First-principles data

r2SCAN+rVV10 run on a-Si0.78B0.22OxNy (N/(N+O) = 0.45) (remark: a learned potential made the glass; the cells have voids) finished: longitudinal sound velocity = 7.63 km/s, transverse acoustic velocity = 4.42 km/s
BLYP run on rock-salt PbTe (space group Fm-3m) finished: longitudinal sound velocity = 2.88 km/s, transverse elastic wave velocity = 1.70 km/s, Debye temp. = 163 K; vs expt.: longitudinal speed of sound = 2910 m/s, or 2.91 km/s (300 K, ultrasonic pulse-echo), transverse speed of sound = 1600 m/s (NaCl type), Debye temperature = 130 K (calorimetric, average over 20-260 K)
MS2 run on In3Ru (space group P42/mnm, No. 136) finished: longitudinal sound velocity = 4.52 km/s, transverse elastic wave velocity = 2.57 km/s, Debye temp. = 301 K; vs expt.: Debye temperature = 258 K (single crystal, calorimetric, specific heat)
revPBE+D3 run on corundum-type vanadium sesquioxide finished: longitudinal sound velocity = 8.16 km/s, transverse elastic wave velocity = 4.37 km/s, Debye temp. = 677 K; vs expt.: longitudinal speed of sound = 7.517 km/s (α-Al2O3 type (trigonal), single crystal, 273 K, Hill average, ultrasonic pulse), transverse speed of sound = 4.058 km/s (α-Al2O3 type (trigonal), single crystal, 273 K, Hill average, ultrasonic pulse), Debye temperature = 580 K